According to r2SCAN+U, MoSc2CaO6 (No. 1) has an energy above the convex hull of 74 meV atom⁻¹ and a theoretical density of 4.35 g/cm3. At the r2SCAN+U level, Mo2BeO4 (No. 227) shows a maximum local moment m_max of 1.81 μB and a magnetization of 0.92 T. At the HSE06 level, CoNiCa2O6 (No. 87) shows a magnitude of the largest Co magnetic moment within atomic spheres of 2.42 μB, a magnitude of the largest Ni magnetic moment within atomic spheres of 0.89 μB and a magnitude of the largest O magnetic moment within atomic spheres of 0.15 μB. At the HSE06 level, CdCu (No. 62) shows a lowest zone-centre optic mode frequency (negative when imaginary) of 51.27 cm^-1. According to r2SCAN, Mo3Bi2O12 (No. 14) has a maximum phonon frequency of 984 cm^-1, an average phonon frequency of 363 cm^-1, a Debye temperature from the mean lattice vibrational frequency of 696 K, a maximum phonon gap of 40 cm^-1, a vibrational zero-point energy of 67.5 meV atom⁻¹ and a cv at 298 K of 0.357 J/g·K. According to r2SCAN with spin–orbit coupling, n-type carriers in AlBiBa2O6 (No. 225) (remark: The undoped crystal's own electrons and holes change the coefficient by 10 μV/K or more up to 10¹⁸ per cm³ at 600 K and up to 10¹⁹ at 900 K, and the second set's often at heavier doping and lower temperature too. Those values hang on the gap, and on giving electrons and holes the same relaxation time. r2SCAN usually makes a gap too narrow. HSE06 gives these bands a gap of 1.24 eV) has a 600 K Seebeck coefficient when doped to 1e+18 carriers per cubic centimeter of -182 uV/K, a 600 K Seebeck coefficient when doped to 1e+19 carriers per cubic centimeter of -154 uV/K and a 600 K Seebeck coefficient when doped to 1e+20 carriers per cubic centimeter of -55 uV/K. According to r2SCAN+rVV10, PbSr2Se3 (No. 71) has a me* along b of 0.081 m_0, an effective electron mass in the a direction of 1.6 m_0 and a me* along c of 3.7 m_0. At the HSE06 level, BiTaO4 (P-1) shows a calculated smallest direct gap of 4.20 eV and a calculated Eg (with SOC) of 3.80 eV. As measured, it has a band gap of 2.77 eV (powder, UV-visible diffuse reflectance). According to r2SCAN, InZn2AsN4 (No. 82) has a K0 of 162 GPa. At the r2SCAN+U level, SnMn2AgCl8 (No. 10) shows an electronic density of states N(EF) with SO coupling of 0.06 per eV per atom. At the HSE06 level, CaGa2Br6 (R3) shows a calculated smallest direct gap of 4.18 eV and a calculated Eg (with SOC) of 4.07 eV. According to r2SCAN, AlIn7Mg4 (No. 164) has a D(EF) of 0.42 per eV per atom.